{"compound": "cubic strontium titanate", "method": "HSE06", "calculated least direct gap [eV]": 3.71, "measured": "smallest direct gap 3.85 eV (spectroscopic ellipsometry at room temperature)"}
{"compound": "SnSSe", "space_group": "P63mc, #186", "system": "freestanding sheet, 2 layers", "method": "PET-OMat-S+D3(BJ) (machine-learned potential)", "cleavage energy [J/m2]": 0.36}
{"compound": "Rh3AgZn4", "space_group": "P4/mmm, #123", "method": "r2SCAN", "shear modulus [GPa]": 73.4, "Young's modulus [GPa]": 193}
{"compound": "raspite-type lead tungstate", "system": "-0.5% uniaxial strain along [100]", "method": "HSE06", "calculated smallest direct gap [eV]": 3.607, "measured": "unstrained PbWO4 (P21/c): optical gap 3.75 eV (6 K, exciton band from reflectance with Kramers-Kronig analysis)"}
{"compound": "ZrV", "space_group": "Pm-3m, #221", "method": "WC", "net moment [μB/atom]": 0.95}
{"compound": "β-lead dioxide", "space_group": "P42/mnm, #136", "system": "at 1.5 GPa", "method": "r2SCAN", "lattice constant a [Å]": 4.968, "lattice constant c [Å]": 3.410, "density [g/cm³]": 9.437, "mean distance to the nearest neighbour [Å]": 2.158, "shortest distance from Pb to its first shell of neighbours [Å]": 2.158, "longest distance from Pb to its first shell of neighbours [Å]": 2.178, "measured": "PbO2 (P42/mnm) at ambient pressure: density 9.64 g/cm³ (298 K); PbO2 (plattnerite, P42/mnm) at ambient pressure: a = 4.941, c = 3.374 Å"}
{"compound": "PbFe2O4", "space_group": "Ama2", "system": "double counting: following, kelvin: 600", "method": "PBEsol+DMFT at 600 K, paramagnetic", "paramagnet's gap by DMFT [eV]": 3.6, "paramagnet's largest lasting local moment along one axis by DMFT [μB]": 4.7, "largest instantaneous local moment along one axis by DMFT [μB]": 4.69}
{"compound": "AgSnCl3", "space_group": "R3c, #161", "method": "HSE06", "calculated band gap [eV]": 4.15}
{"compound": "rock-salt calcium sulfide", "system": "at 1 GPa", "method": "LDA", "hole mass (harmonic mean over directions) [m_e]": 0.441}
{"compound": "Ga2Ge", "space_group": "I4/mcm", "method": "MACE-MPA-0 (machine-learned potential)", "volume [Å³/atom]": 19.9}
{"compound": "Li2HgPb", "space_group": "P4/mmm, #123", "method": "r²SCAN+rVV10", "volume [Å³/atom]": 19.6}
{"compound": "B4PAsSb2", "space_group": "I-42m", "method": "PET-OMat-S+D3(BJ) (machine-learned potential)", "shear modulus (Hill average) [GPa]": 99.53, "Young's modulus (Hill average) [GPa]": 233.6, "elastic constant C11 [GPa]": 221.5, "elastic constant C12 [GPa]": 63.70, "elastic constant C13 [GPa]": 69.49, "elastic constant C33 [GPa]": 224.4}